Simulation summary

orthorhombic Ir3Mg2Nb [Cmmm] by DFT-r2SCAN → reflectivity (450 nm) 51 %, reflectivity (550 nm) 49 %, reflectivity (633 nm) 50 %, reflectivity (650 nm) 50 %
cubic O6PtRa2Sc [Fm-3m] by DFT-r2SCAN → volume-specific absorption cross-section σ_abs/V of a small sphere in H₂O (400–700 nm) 2.7 μm²/μm³, volume-specific absorption cross-section σ_abs/V of a small sphere in H₂O (700–1350 nm) 5.9 μm²/μm³
tetragonal MgRu3Y4 [P4/mmm] by DFT-r2SCAN (remark: metallic, and in good metals electrons carry most of the heat) → Pugh's ratio B/G 2.22, speed of sound (longitudinal) 4.70 km/s, transverse acoustic velocity 2.49 km/s, average acoustic velocity 2.78 km/s, θ_D 300 K, minimum phonon thermal conductivity 0.71 W/m·K
tetragonal Cu2S4SiSr [P-42c] by HSEsol → calculated band gap 1.86 eV; vs measured: Cu2S4SiSr (trigonal): band gap 3.4 eV
Rb2Zn2Se2S [C2/m] by r2SCAN+rVV10 → average electron effective mass 0.25 mₑ
tetragonal CaEuH2I2 [P4mm] by r2SCAN+rVV10 shifted to the HSE06 gap → refractive index extrapolated to infinite wavelength 2.06, electronic part of the relative permittivity (ε_el) 4.23, refractive index n (λ = 589 nm) 2.15, Δn (long-wavelength limit) 0.038, birefringence value (Δn) at λ = 589 nm 0.048, lowest photon energy with direct absorption coefficient α_dir ≥ 1 μm⁻¹ 2.84 eV
orthorhombic HKO6PV [Pbca] by DFT-r2SCAN → elastic constant C44 12.6 GPa, elastic constant C55 12.6 GPa, elastic constant C66 12.9 GPa
rhombohedral BaLi2Mg2Si2 [R-3m], negative charge carriers (e⁻) by HSE06 with spin–orbit coupling → Seebeck coefficient at 900 K and a carrier concentration of 1e+18 cm⁻³ -37 μV/K, Seebeck coefficient at 900 K and a carrier concentration of 1e+19 cm⁻³ -45 μV/K, Seebeck coefficient at 900 K and a carrier concentration of 1e+20 cm⁻³ -103 μV/K, Seebeck coefficient at 900 K and a carrier concentration of 1e+21 cm⁻³ -82 μV/K
orthorhombic Bi7La3 [Cmmm] by r2SCAN+rVV10 → ε″ (interband, 3 eV) 15, ε″ (interband, 5 eV) 6.6
orthorhombic barium disulfide [Immm] by r2SCAN+rVV10 → calculated min. direct gap 1.61 eV
monoclinic CaIrZn11 [C2/m] by DFT-r2SCAN → ρλ along the worst axis 19.3 ×10⁻¹⁶ Ω m²
hexagonal caesium manganese bromide [P63/mmc] by PBE+D3 → E_form -1.27 eV per atom
BaRuIrO6 [P312] by DFT-r2SCAN → E_above_hull 14 meV atom⁻¹, cohesive energy E_c 5.15 eV per atom, crystal density 6.46 g/cc, formation energy per atom including spin-orbit coupling -1.544 eV per atom
orthorhombic GaHo3O6 [Cmc21] by DFT-r2SCAN → electron occupation of the 2p subshell per oxygen atom 4.9, mean energy of the filled oxygen 2p states measured from the valence band edge -1.80 eV
TlFeAlF6 [C2] by r2SCAN+U → E_above_hull 33 meV atom⁻¹, crystal density 4.64 g/cc, formation energy per atom including spin-orbit coupling -2.974 eV per atom
tetragonal GaPdRh2 [I4/mmm] by DFT-PBEsol → lowest optical phonon frequency at Γ (imaginary shown as negative) 122.4 cm-1, phonon-induced electrical resistivity parallel to the basal plane at room temperature 39.99 μΩ-cm, 300 K lattice-scattering resistivity along c 50.68 μΩ-cm, electron-phonon interaction constant lambda 0.690, electronic mean free path at room temperature 2.833 nm
hexagonal AlAuSc [P-62c] by rMS-RPBEl (remark: doubtful: it includes the strain energy of another functional's geometry) → E_form -0.87 eV per atom
orthorhombic CoInIrS4 [Imma] by r2SCAN+rVV10 → E_form -0.56 eV per atom
monoclinic C4Ca3Ir [C2/m] by DFT-r2SCAN → elastic constant C11 171 GPa, elastic constant C12 18.8 GPa, elastic constant C13 76.9 GPa, elastic constant C22 113 GPa, elastic constant C23 47.1 GPa, elastic constant C33 115 GPa
Ba2Co2F11 [P32] by r2SCAN+U → elastic constant C11 27.1 GPa, elastic constant C12 1.6 GPa, elastic constant C13 6.5 GPa, elastic constant C33 62.6 GPa, elastic constant C44 14.6 GPa, elastic constant C14 0.5 GPa
orthorhombic Al3AuBa2 [Fmmm] by DFT-r2SCAN → Drude plasma frequency 3.62 eV, square root of the mean-square Fermi velocity 4.08 ×10⁵ m/s, bulk resistivity × electron mean free path 18.1 ×10⁻¹⁶ Ω m², ω_p,min 1.88 eV, ħω_p (max) 4.26 eV, ρλ along the most favorable axis 13.8 ×10⁻¹⁶ Ω m²
orthorhombic La6MgY5 [Immm] by DFT-r2SCAN → ρλ along the worst axis 30.8 ×10⁻¹⁶ Ω m²
cubic molybdenum(III) fluoride [Pm-3m] by HSE06 with independent particles → Abbe number ν_d calculated with HSE06 bands 26.5, independent-particle optical dielectric constant from the HSE06 band structure 2.35, optical absorption coefficient at 193 nm (HSE06 bands) 0.31 per μm
monoclinic Na2NpS6Sc2 [C2/m] by DFT-HSE06 → calculated band gap 2.91 eV
monoclinic C2CsLaO6 [C2/c] by DFT-r2SCAN → conduction-band density-of-states effective mass 2.5 mₑ, effective conduction band density of states (300 K) 9.9e+19 cm⁻³, energy separation between the two lowest conduction bands 0.12 eV, m_h 6.8 mₑ, m*_DOS,h 8.1 mₑ, effective valence band density of states (300 K) 5.8e+20 cm⁻³
Cs4I3F [Pm-3m] by DFT (LDA) → G_H 5.71 GPa, VRH Young's modulus 15.10 GPa, highest zone-center phonon frequency of the computed cell 93.21 cm-1, ν_H 0.322, longitudinal wave velocity of the polycrystalline aggregate 2.317 km/s, transverse elastic wave velocity in the polycrystal 1.188 km/s
B2 strontium monotelluride, at 1 GPa by DFT-HSE06 → calculated minimum direct energy gap 1.022 eV, m_h* (harmonic average over directions) 0.262 mₑ, median optical transition energy E_med 5.274 eV; vs measured: SrTe (Fm-3m) at ambient pressure: smallest direct gap 3.6 eV (optical spectroscopy)
Ti2NbPd [Fm-3m] by DFT-r2SCAN → electrical resistivity at 300 K 42.6 μΩ-cm
tetragonal AlCu2InNi2Zr2 [P-4m2] by DFT-r2SCAN → electron occupation of the 4d subshell per zirconium atom 3.3, Zr 4d-band center vs. E_F (occupied states) -2.49 eV, electron occupation of the 3d subshell per nickel atom 8.9, Ni 3d-band center vs. E_F (occupied states) -1.84 eV, electron occupation of the 3d subshell per copper atom 9.7, Cu 3d-band center vs. E_F (occupied states) -3.47 eV
orthorhombic N2RuZr4 [Cmcm] by DFT-r2SCAN → magnitude of e²qQ/h at the N site 0.196 MHz, N NQR frequency ν_NQR (highest line) 0.167 MHz
cubic Cu4HfNi [F-43m] by DFT-r2SCAN → electric field gradient (EFG) V_zz at hafnium nuclei 0.00 ×10²¹ V/m², electric field gradient (EFG) V_zz at nickel nuclei 0.00 ×10²¹ V/m², electric field gradient (EFG) V_zz at copper nuclei -2.63 ×10²¹ V/m², Cu quadrupolar asymmetry parameter η_Q 0.00, magnitude of e²qQ/h at the Cu site 14.0 MHz, Cu NQR frequency ν_NQR (highest line) 7.01 MHz
tetragonal Ag2InS4Sc [I-4] by DFT-r2SCAN → elastic constant C11 67.7 GPa, elastic constant C12 53.7 GPa, elastic constant C13 54.7 GPa, elastic constant C33 70.3 GPa, elastic constant C44 15.8 GPa, elastic constant C66 17.9 GPa